First-principles data

crystal; symmetry; system; lab value; functional; result
δ-hafnium nitride; -; compare: structure; volume = 11.53 Å³/atom (diffraction), formation enthalpy = -369.4 kJ/mol (NaCl type); PBE; "volume in PBE 11.75 Å³ per atom; formation energy in PBE -1.656 eV per atom"
Cs2RbSbO3; P213, No. 198; -; -; r2SCAN; energy of formation -1.63 eV/atom
CaY2O4; Cmc21, No. 36; -; -; r2SCAN; "density 4.83 g/cm³; energy above competing phases 74 meV/atom; cohesive energy 6.71 eV/atom"
α-Bi2O3; P21/c; -; density = 9.371 g/cm³ (α (bismite), 298 K, X-ray density), cohesive energy = 1735.6 kJ/mol, or 3.5977 eV per atom (298 K, enthalpy of atomisation at 298.15 K); r2SCAN; "density 9.27 g/cm³; cohesive energy 3.90 eV/atom"
Pr2ZnTiO6; R-3, No. 148; -; -; r2SCAN; "density 6.74 g/cm³; energy above competing phases 16 meV/atom"
Cs2NiH4; I4/mmm, No. 139; -; -; r2SCAN; "density 3.38 g/cm³; energy above competing phases -2 meV/atom; cohesive energy 2.44 eV/atom"
antifluorite potassium selenide; Fm-3m, No. 225; -; -; PBE0@PBE; calculated band gap 3.78 eV
Cd3GaSb3; P21; -; -; r²SCAN+rVV10; "density 6.20 g/cm³; cohesive energy 2.24 eV/atom"
KLuO2; P63/mmc, No. 194; -; -; PBE; energy of formation -2.72 eV/atom
B2NAs; P-4m2, No. 115; uniaxially strained by +1.5% along [110]; -; r2SCAN; mean transverse strain -0.271 %
B2 MgY; Pm-3m, No. 221; uniaxially strained by +2.4% along [110]; -; AM05; "density of states within about 0.2 eV of the Fermi level 1.240 states/eV per atom; mean Fermi velocity 2.886 10⁵ m/s; Drude plasma energy (mean over directions) 3.828 eV; resistivity times mean free path, ρλ (mean over directions) 11.35 10⁻¹⁶ Ω m²; energy relative to the unstrained cell 2.713 meV/atom; uniaxial stress, positive in tension 1.437 GPa"
B2 IrAl; Pm-3m; -; -; PBEsol; "electron-phonon coupling constant λ 0.102; electrons' mean free path at 300 K 111.3 nm"
KCuF4; I4/mcm, No. 140; -; -; r2SCAN; "energy to give off F2 1.65 eV per molecule; mass that the first step gives off as F2 3.2 %"
lutetium oxyhydride; P4/nmm, No. 129; -; -; vdW-DF-cx; volume 9.8 Å³/atom
HgVCl4; Imma, No. 74; -; -; PBE+U; "lead of the best altermagnetic order over the best other 0.8 meV per magnetic atom; mean altermagnetic splitting 0.029 eV; largest altermagnetic splitting 0.14 eV"
NaSbP2Se6; R3, No. 146; -; -; G0W0 from r²SCAN (with r²SCAN's spin-orbit coupling added); "calculated least direct gap by G0W0 with spin-orbit coupling 2.38 eV; calculated excess of the least direct gap over the band gap by G0W0 with spin-orbit coupling 0.26 eV"